Computed values

TmAcSc2O6 [Pmc2_1] by r²SCAN => K0 169 GPa
RhOF [Pmmn] by r2SCAN+rVV10 => K0 91 GPa
Y6Mg5Bi(011) slab [Immm], terminated by a half-occupied layer of Bi, with Y beneath by r²SCAN => outward shift δz of outer Bi atoms with respect to mid-slab -0.33 angstrom
In2Al3As2Sb3 [R3m] by HSE06 (remark: without LO-TO splitting) => highest Γ-point phonon frequency 362 1/cm
Ru3AuAl4 [Pmmm] by PET-MAD-S 1.6 (machine-learned potential) (remark: without LO-TO splitting) => highest Γ-point phonon frequency 370 1/cm
EuFe4P12 [Im-3] by r2SCAN+U => Curie temp. 204 K, magnetic transition temperature (MFA) 257 K, width of the magnon spectrum 274 meV; vs expt.: Curie temperature = 100 K (approximate)
Ca2MgIr4Ge3(001) slab [P-4m2], Ge-terminated, with 2 Ir beneath by r²SCAN => vacuum work function 5.07 eV
Cu4TeSeS2 [I-4] by r²SCAN => ε2 at 0.5 eV excluding the intraband (Drude) term 77, ε2 at 0.75 eV excluding the intraband (Drude) term 31, ε2 at 1 eV excluding the intraband (Drude) term 11, ε2 at 1.25 eV excluding the intraband (Drude) term 5.4, ε2 at 1.5 eV excluding the intraband (Drude) term 3.0, ε2 at 2 eV excluding the intraband (Drude) term 1.4
Cs2PdHg2H4 [I4/mmm] by r²SCAN => H 1s electron count per atom (filled states) 1.3, centre of gravity of the occupied H 1s states with respect to the top of the valence band -3.60 eV
double half-Heusler Ti2Ni2InSb, p-type transport by HSE06+SOC => maximum power factor per unit relaxation time (PF/τ) at 300 K 24 ×10¹⁰ W/(m K² s), maximum power factor per unit relaxation time (PF/τ) at 600 K 48 ×10¹⁰ W/(m K² s), maximum power factor per unit relaxation time (PF/τ) at 900 K 60 ×10¹⁰ W/(m K² s)
K2SO4 [Pnma] by HSEsol => calculated minimum vertical gap between the valence and conduction bands 7.34 eV
garnet Y3Al5O12, beryllium diffusing interstitially, doubly positive by HSE06 => energy barrier for three-dimensional migration 1.00 eV
LaNbO4 [I41/a], Ge substituting for Nb, 1 in 8 by HSE06 (remark: doubtful: it includes the strain energy of another functional's geometry) => substitutional energy 6.87 eV
FeTaSe4 [Pmn2_1] by r2SCAN+rVV10 => mass density 7.31 g/cm³
BaGeTeO6 [P-6c2] by HSE06 => calculated minimum vertical gap between the valence and conduction bands 5.26 eV, bandgap calculated with spin–orbit coupling (SOC) 4.95 eV, calculated minimum vertical band gap in the presence of SOC 5.25 eV
ScGeNbO6 [P4_2nm] by r²SCAN => convex hull distance ΔE_hull 64 meV atom⁻¹, cohesive energy per atom 6.27 eV per atom, mass density 5.15 g/cm³
SrMg2S3 [P-3m1] by r2SCAN with HSE06 band edges => p-type doping limit above the VBM 0.20 eV, EC − EF at the n-type dopability limit 0.42 eV
Ga2Al3N3P2 [R3m] by BLYP (remark: doubtful: it includes the strain energy of another functional's geometry) => formation enthalpy -0.62 eV per atom
PrHo3S6 [P2_1/m], at 600 K by r²SCAN => 50% thermal conductivity accumulation frequency at 100 nm grain size 54 1/cm, 90% thermal conductivity accumulation frequency at 100 nm grain size 111 1/cm
Cs5Se2I [I4/mcm] by r2SCAN+rVV10 => average QTAIM charge of Cs 0.74 e, average QTAIM charge of Se -1.44 e, average QTAIM charge of I -0.83 e
La5PtSb2 [Pbam] by r2SCAN+rVV10 => average QTAIM charge of La 1.19 e, average QTAIM charge of Pt -2.33 e, average QTAIM charge of Sb -1.81 e
zircon-type LuVO4 [I41/amd] by r2SCAN+D4 => mass density 6.34 g/cm³, decomposition energy ΔEd (compound minus competing phases) -195 meV atom⁻¹; vs expt.: density = 6.266 g/cm³ (zircon-type, single crystal, 296 K, X-ray density, single-crystal X-ray diffraction)
MnNi2Zn [I4/mmm] by HLE17 => average DOS within approximately ±0.2 eV of the Fermi level 0.331 states/eV per atom, mean magnitude of the group velocity on the Fermi surface 6.652 10⁵ m/s, spin polarization around the Fermi energy -18.70 %, maximum spin magnetic moment on a single atom 3.934 μ_B
RbCr5S8 [C2/m], at 600 K by r²SCAN => κ-weighted median phonon group velocity for transport along the least conductive direction 1.7 km s⁻¹, median lifetime of heat-carrying phonons along the direction of lowest thermal conductivity 7.3 ps
Ru2VGe [P4/mmm] by r²SCAN => Fermi-level density of states 0.36 per eV per atom
MnTi2GeO6 [R3] by r2SCAN+U => single-crystal elastic constant C11 243 GPa, single-crystal elastic constant C12 121 GPa, single-crystal elastic constant C13 79.4 GPa, single-crystal elastic constant C33 96.9 GPa, single-crystal elastic constant C44 24.6 GPa, single-crystal elastic constant C14 9.5 GPa
Eu2CuTe4 [P-4m2] by r2SCAN+rVV10 => NN Cu–Te separation 2.62 angstrom, dNN(Te–Te) 3.15 angstrom, NN Eu–Cu separation 3.24 angstrom
MnRh2O4 [Fd-3m] by r2SCAN+U => vibrational Helmholtz free energy at 50 K 70 meV atom⁻¹, vibrational Helmholtz free energy at 100 K 69 meV atom⁻¹, vibrational Helmholtz free energy at 200 K 62 meV atom⁻¹, vibrational Helmholtz free energy at 298 K 48 meV atom⁻¹, vibrational Helmholtz free energy at 600 K -31 meV atom⁻¹, vibrational Helmholtz free energy at 1000 K -190 meV atom⁻¹
YAuIn(10-10) slab [P-62m], terminated by a half-occupied layer of YAuIn, with In beneath by r²SCAN => outward shift δz of outer Y atoms with respect to mid-slab -0.29 angstrom, outward shift δz of outer Au atoms with respect to mid-slab -0.23 angstrom, outward shift δz of outer In atoms with respect to mid-slab 0.36 angstrom
CaScAu2 [P4/mmm] by r²SCAN (remark: metallic, and in good metals electrons carry most of the heat) => K/μ 2.73, longitudinal wave speed cL 3.52 km s⁻¹, shear sound velocity 1.75 km s⁻¹, Debye velocity 1.96 km s⁻¹, TD 210 K, κph,min 0.51 W/(m·K)
Ca3CuRhO6 [C2/c] by r²SCAN => cell volume per atom 12.1 Å^3/atom; vs expt.: volume = 12.17 Å³/atom (diffraction)
Mg2RhAu [P4/mmm] by r²SCAN => Drude plasma energy 5.4 eV, root-mean-square Fermi velocity 0.84 ×10⁶ m/s, total density of states at EF (spin up + spin down) 0.25 per eV per atom, EPC constant λ 0.15, electron-phonon coupling parameter for transport 0.16, phonon energy at which the cumulative transport electron-phonon coupling reaches half its total 9.3 meV